CuGa$_4$Rh$_3$ [#139]; DFT-r2SCAN; bulk modulus B$_0$ 175 GPa
Hg$_8$TaZr$_7$ [#139], middle dopant pair; PET-OMat-S (machine-learned potential); pair interaction energy E$_{int}$ (negative values indicate attraction) -0.045 eV
X2-Lu$_2$O$_5$Si [#15], Lu$_{i}$; r2SCAN with HSE06 band edges; emission linewidth at 300 K for hole capture by the +2 charge state 0.65 eV
GSO (Gd$_2$O$_5$Si); DFT-HSE06; theoretical band gap 6.50 eV [experimental value: band gap = 5.95 eV]
Au$_3$CuO$_8$Rb$_4$ [#8], external pressure of 1 GPa; PET-OMAD-S (machine-learned potential); cell volume per atom 20.1 Å3/atom
Al$_3$N$_4$Sc [#156], biaxially strained by +1% in the (0001) plane; PET-MAD-S 1.6 (machine-learned potential); elastic strain energy 2.416 meV atom⁻¹; average of the two in-plane principal stresses (tension taken as positive) 3.332 GPa
Cd$_3$Cl$_8$K$_2$ [#12]; r2SCAN+rVV10; convex hull distance ΔE$_{hull}$ 26 meV atom⁻¹; E$_{coh}$ 2.96 eV atom⁻¹; theoretical density 3.14 g/cc
FePdS$_2$ [#187], -2% uniaxial strain parallel to [0001]; DFT (LDA) (remark: doubtful); cell volume per atom 14.1 Å3/atom